- HgLi4Sb2 (R-3m): r²SCAN+rVV10 conduction-band density-of-states effective mass 1.4 m_0, effective density of states in the conduction band at room temperature 4.4e+19 per cm³, energy difference between the first and second conduction bands 1.05 eV, m_h* 0.55 m_0, DOS effective mass m*_DOS (holes) 1.1 m_0, valence band effective density of states N_v at room temperature 3e+19 per cm³
- MnCo4Al3 (Pmmm): r²SCAN + spin-orbit coupling μ₀M_spin 0.59 T
- I41/amd Mg2NF(001) on P63/mmc MoSe2(0001): r²SCAN+rVV10 work per unit area to separate the interface into two free surfaces 0.486 J m-2, shortest nearest-neighbor distance across the interface 2.82 angstrom, interfacial dipole -0.398 eV
- RhLi4H5 (I4/mmm): r2SCAN meta-GGA (remark: metallic, and in good metals electrons carry most of the heat) K/μ 1.38, longitudinal wave velocity 6.01 km/s, v_t 3.65 km/s, v_m 4.03 km/s, characteristic Debye temperature Θ 594 K, lower limit of lattice thermal conductivity 1.8 W/(m·K)
- α-Cs3Sb2Cl9 (P321): LAK mean atomic volume 33.3 Å3/atom [experimental value: volume = 33.68 Å³/atom (diffraction)]
- Al2Po3 (Imm2): r2SCAN meta-GGA r2SCAN gap without SOC 0.42 eV
- CoMnP2 (Pmn21), double counting: fixed, bands: r2scan, kelvin: 600: r²SCAN+DMFT at 600 K with a fixed double counting, paramagnetic energy gap from paramagnetic DMFT 0.0 eV, ratio of the DMFT effective mass to the band mass 1.48, Sommerfeld constant per formula unit calculated within DMFT 4.8 mJ/(mol K²), local magnetic moment at long times in dynamical mean-field theory 0.46 μB, DMFT instantaneous local magnetic moment 1.89 μB
- HgAg2Tl2F6 (C2/m): r2SCAN meta-GGA E above hull 56 meV per atom, cohesion energy 2.95 eV atom⁻¹, D_calc 8.10 g/cm3, formation energy with SOC -1.489 eV atom⁻¹
- Ba2GaBiSb (Pmmn): r²SCAN+rVV10 Ba 5p electron count per atom (filled states) 6.0, barium 5p band centre (filled states only, Fermi level at zero) -14.12 eV, Ga 4s electron count per atom (filled states) 1.4, gallium 4s band centre (filled states only, Fermi level at zero) -6.41 eV, Ga 4p electron count per atom (filled states) 2.2, Bi 6s electron count per atom (filled states) 1.7
- Cu (Fm-3m): r2SCAN meta-GGA bulk elastic modulus 163 GPa [experimental value: bulk modulus = 131 GPa (approximate)]
- Ag7Te2S2 (C2/m): r2SCAN meta-GGA distance between the nearest silver and sulfur atoms 2.46 angstrom, distance between the nearest silver and tellurium atoms 2.91 angstrom
- TaTi7Al16O40 (Fmm2): HSE06 hybrid DFT calculated band gap 0.00 eV
- RbIrSe2 (R3m): DFT (PBEsol) electron effective mass m* 0.33 m_0
- CdPrCsSe3 (Cmcm): r²SCAN+rVV10 stiffness coefficient c44 7.2 GPa, stiffness coefficient c55 22.1 GPa, stiffness coefficient c66 16.2 GPa
- CdCu2SiSe2Te2 (Fmm2): PET-MAD-S 1.6+D3(BJ) (machine-learned potential) softest optical mode frequency at q = 0 (negative if unstable) 40.15 1/cm
- Mg4TlLi3F12 (Im-3): r²SCAN shifted to the HSE06 gap + spin-orbit coupling photon energy hν at the 10 per micron onset of direct absorption 6.48 eV, absorption coefficient at 589 nm from direct transitions 0.00 per μm, ideal solar cell efficiency η (thickness L = 0.5 μm, direct absorption) 0.0 %
- CuYS2 (P212121), holes: r²SCAN + spin-orbit coupling (remark: The undoped crystal's own electrons and holes change the coefficient by 10 μV/K or more up to 10¹⁸ per cm³ at 900 K, and the second set's often at heavier doping and lower temperature too. Those values hang on the gap, and on giving electrons and holes the same relaxation time. r2SCAN usually makes a gap too narrow. HSE06 gives these bands a gap of 2.10 eV) largest ratio of power factor to scattering time at room temperature 13 ×10¹⁰ W/(m K² s), largest ratio of power factor to scattering time at 600 K 25 ×10¹⁰ W/(m K² s), largest ratio of power factor to scattering time at 900 K 29 ×10¹⁰ W/(m K² s)
- YBi(PO4)2 (I-4m2), interstitial Bi: r²SCAN with HSE06 band edges (remark: further charges may be stable) E(0/-) - E_VBM 4.07 eV, E_CBM - E(0/-) 2.17 eV, E(-/2-) - E_VBM 5.07 eV, E_CBM - E(-/2-) 1.18 eV, E(2-/3-) - E_VBM 5.15 eV, E_CBM - E(2-/3-) 1.09 eV
- Pt2NbTi (P4/mmm): r2SCAN meta-GGA stiffness coefficient c11 424 GPa, stiffness coefficient c12 78.4 GPa, stiffness coefficient c13 167 GPa, stiffness coefficient c33 389 GPa, stiffness coefficient c44 130 GPa, stiffness coefficient c66 49.4 GPa
- C6H6Cl2N2O (P-1): N12 calculated smallest direct gap 3.128 eV
- La2Rh2Au3 (C2/m): r2SCAN meta-GGA bulk elastic modulus 104 GPa
- Pt8Pd2Ru (C2/m): r2SCAN meta-GGA volume magnetization μ_0M 0.35 T, spin polarisation at the Fermi level 2 %
- GaZr4PN2 (P-6m2): r2SCAN meta-GGA imaginary part of the interband dielectric function at 3 eV 15, imaginary part of the interband dielectric function at 5 eV 7.1
- K3CsS2 (P-4m2): DFT (PBEsol) D_calc 2.450 g/cm3, average distance from each atom to its closest neighbor 3.238 angstrom, lattice constant a 5.321 angstrom, c-axis lattice parameter 7.524 angstrom, ⟨d_NN⟩ (K site, 4-fold coordination) 3.238 angstrom
- stannite SnBeCu2S4: r2SCAN meta-GGA conduction-band density-of-states effective mass 0.20 m_0, effective density of states in the conduction band at room temperature 2.2e+18 per cm³, energy difference between the first and second conduction bands 1.41 eV, m_h* 0.75 m_0, DOS effective mass m*_DOS (holes) 1.5 m_0, valence band effective density of states N_v at room temperature 4.7e+19 per cm³
- Y2SiO5 (P21/c): r2SCAN meta-GGA direction-averaged coefficient of linear thermal expansion (CLTE) at room temperature 6.7 ppm/K, mean α_L (300–1000 K) 7.9 ppm/K, full-QHA average linear expansion coefficient α at room temperature 6.9 ppm/K, thermodynamic Gruneisen parameter (300 K) 1.23, thermal pressure coefficient at room temperature 2.9 MPa/K, ZPE-induced relative change in equilibrium volume 0.66 % of volume [experimental value: Y2SiO5 (phase not stated): linear thermal expansion coefficient = 6.67 10⁻⁶/K (ceramic, 298 to 1723 K)]
- ZrZnCoAl (F-43m): PET-OMat-S (machine-learned potential) ΔE_f -0.39 eV atom⁻¹
- IrCoTa10 (C2/m): DFT (PBEsol) (remark: doubtful: it relaxed to a cell whose proportions differ from the given one's by over 8%) ΔE_f -0.14 eV atom⁻¹
- SnBiSbO6 (P312), Si(Sb): r²SCAN with HSE06 band edges (remark: further charges may be stable) E(0/-) - E_VBM 0.60 eV, E_CBM - E(0/-) 2.85 eV
- Zr5Sb3As (P63/mcm): r2SCAN meta-GGA critical temperature T_c (Coulomb pseudopotential μ* = 0.10) 6.7 K, critical temperature T_c (Coulomb pseudopotential μ* = 0.16) 3.7 K
- Lu2Cu6ScIn3O12 (R-3): r²SCAN+U modulus of elasticity in shear 40 GPa, Young's modulus 109 GPa
- AgTaO(SeO3)2 (Cmcm), holes: r²SCAN + spin-orbit coupling (remark: The holes are so heavy that they may hop rather than move in bands, which the calculation assumes) largest ratio of power factor to scattering time at room temperature 6.7 ×10¹⁰ W/(m K² s), largest ratio of power factor to scattering time at 600 K 6.3 ×10¹⁰ W/(m K² s), largest ratio of power factor to scattering time at 900 K 4.9 ×10¹⁰ W/(m K² s)